Within DFT-PBEsol, tetragonal InZnHf2 (P4/mmm) (remark: without LO-TO splitting) is found to have a highest zone-center phonon of 191 cm-1.
Within DFT-PBEsol, FePt2Ga (I4/mmm) (remark: without LO-TO splitting) is found to have a highest zone-center phonon of 227 cm-1.
tetragonal Ga2CuCoSr (P4/mmm) was studied in MACE-MPA-0 (machine-learned potential) (remark: without LO-TO splitting), where its highest zone-center phonon equals 327 cm-1.
Within DFT (r2SCAN), monoclinic Nb2Ba2O7 (C2/m) (remark: without LO-TO splitting) is found to have a highest zone-center phonon of 890 cm-1.
Na3Fe(PO4)2 (C2/c) was studied in r2SCAN+U (remark: without LO-TO splitting), where its highest zone-center phonon equals 1175 cm-1.
orthorhombic AsTe3 (Pmmm) (using the SbTe3 cell parameters) was studied in DFT (LDA) (remark: without LO-TO splitting), where its highest zone-center phonon equals 155 cm-1.
Within MACE-MPA-0 (machine-learned potential), tetragonal AgCuTi4 (P4/mmm) (remark: without LO-TO splitting) is found to have a highest zone-center phonon of 278 cm-1.
monoclinic AlNO4 (P21) was studied in DFT-PBEsol (remark: without LO-TO splitting), where its highest zone-center phonon equals 1064 cm-1.
monoclinic PaOBr3 (C2/m) was studied in r2SCAN+rVV10 (remark: without LO-TO splitting), where its highest zone-center phonon equals 583 cm-1.
Within hybrid DFT (HSE06), monoclinic CdZn3Be2Se2Te4 (C2) (remark: without LO-TO splitting) is found to have a highest zone-center phonon of 466 cm-1.
Li2ZrCl6 (R-3) was studied in HSE06+D3 (remark: without LO-TO splitting), where its highest zone-center phonon equals 352 cm-1.
Within DFT-PBEsol, CdPb2Sn2Te5 (Imm2) (on the lattice of MgPb2Sn2Te5) (remark: without LO-TO splitting) is found to have a highest zone-center phonon of 121 cm-1.
Within BEEF-vdW, orthorhombic SO2 (Aea2) (P = 1 GPa) (remark: without LO-TO splitting) is found to have a highest zone-center phonon of 1247 cm-1. In experiments on SO2 (Aea2) at ambient pressure, the highest zone-centre phonon is 1322 cm⁻¹ (infrared absorption).
monoclinic K2H2S (C2/c) was studied in PBEsol+SOC (remark: without LO-TO splitting), where its highest zone-center phonon equals 3966 cm-1.
tetragonal CrAlNiO4 (P4122) was studied in r2SCAN+U (remark: without LO-TO splitting), where its highest zone-center phonon equals 758 cm-1.
Within DFT-PBEsol, monoclinic HgMgS2 (Cm) (remark: without LO-TO splitting) is found to have a highest zone-center phonon of 339 cm-1.
orthorhombic Sn3SiO8 (Cmmm) was studied in DFT-PBEsol (remark: without LO-TO splitting), where its highest zone-center phonon equals 781 cm-1.
rhombohedral GaBiO3 (R3c) was studied in DFT (r2SCAN) (remark: without LO-TO splitting), where its highest zone-center phonon equals 690 cm-1.
Within DFT-PBEsol, tetragonal BaHN (I4mm) (remark: without LO-TO splitting) is found to have a highest zone-center phonon of 3180 cm-1.
rhombohedral GaIn3Se2S2 (R3m) was studied in PET-OMat-S+D3(BJ) (machine-learned potential) (remark: without LO-TO splitting), where its highest zone-center phonon equals 285 cm-1.
tetragonal SnInAg (P42/mmc) was studied in DFT-PBEsol (remark: without LO-TO splitting), where its highest zone-center phonon equals 150 cm-1.
Within DFT (r2SCAN), orthorhombic Cu3Dy2CsS5 (Cmcm) (remark: has imaginary modes; without LO-TO splitting) is found to have a highest zone-center phonon of 349 cm-1.
tetragonal Pt4Mn (I4/m) was studied in DFT (r2SCAN) (remark: without LO-TO splitting), where its highest zone-center phonon equals 198 cm-1.
monoclinic TiCaF5 (C2/c) was studied in r2SCAN+U (remark: without LO-TO splitting), where its highest zone-center phonon equals 597 cm-1.
tetragonal Bi2O2Se (I4/mmm) was studied in DFT (r2SCAN) (remark: without LO-TO splitting), where its highest zone-center phonon equals 433 cm-1.
trigonal AlGeTe3 (P-31m) (using the AlSiTe3 cell parameters) was studied in DFT (LDA) (remark: without LO-TO splitting), where its highest zone-center phonon equals 304 cm-1.
tetragonal InIr2Ti (P4/mmm) was studied in MACE-MPA-0 (machine-learned potential) (remark: without LO-TO splitting), where its highest zone-center phonon equals 253 cm-1.
Within PET-OMat-S (machine-learned potential), Cu3Au-type Ni3Pt (biaxially strained by +0.5% in the (001) plane) (remark: without LO-TO splitting) is found to have a highest zone-center phonon of 254 cm-1.
Within SevenNet-0 (machine-learned potential), tetragonal MnK2FCl4 (P4/mmm) (remark: without LO-TO splitting) is found to have a highest zone-center phonon of 367 cm-1.
Within DFT-PBEsol, cubic CdNaCs2F6 (Fm-3m) (biaxially strained by +2.4% in the (001) plane) (remark: without LO-TO splitting) is found to have a highest zone-center phonon of 407 cm-1.
LiF was studied in PET-OMAD, harmonic, on a structure that the potential relaxed and DFT didn't (remark: without LO-TO splitting), where its highest zone-center phonon equals 286 cm-1. In the lab, it shows a highest zone-centre phonon of 305.2 cm⁻¹.
Within DFT (r2SCAN), AgCu3O2 (P2) (remark: without LO-TO splitting) is found to have a highest zone-center phonon of 673 cm-1.